## Mg3Ni6Si2 (space group Im-3m)
r²SCAN results
volume: 13 Å³ per atom

## Al7PAs2Sb4 (space group R3m)
r²SCAN results
volume: 26 Å³ per atom

## MgGa2O4 (space group R3m, no. 160)
optB88-vdW results
volume: 11 Å³ per atom

## NaRbKSb (space group F-43m)
HSEsol results
volume: 37 Å³ per atom

## Hf0.5Zr0.5Se3 (space group P21/m, no. 11), random alloy
r2SCAN+rVV10 results
volume: 24 Å³ per atom

## Ag2CoF6 (space group P21/c)
r2SCAN+U results
volume: 14 Å³ per atom

## CaAg2Ga (space group Pnma)
r²SCAN results
volume: 21 Å³ per atom

## In3Ga3PAs5 (space group R3, no. 146), uniaxial strain ∥ [0001]: -0.5%
GGA-PBEsol results
volume: 25 Å³ per atom

## V3PdSb3 (space group C2/m, no. 12)
r2SCAN+rVV10 results
volume: 19 Å³ per atom

## Hg4BeSe4Te (space group Imm2, no. 44)
r²SCAN results
volume: 28 Å³ per atom

## C8H6N2O2S4 (space group P-1, no. 2)
optB88-vdW results
volume: 12 Å³ per atom
expt.: volume = 12.81 Å³/atom (298 K, diffraction)

## Cu3MgMn4O12 (space group Im-3, no. 204)
r2SCAN+U results
volume: 9 Å³ per atom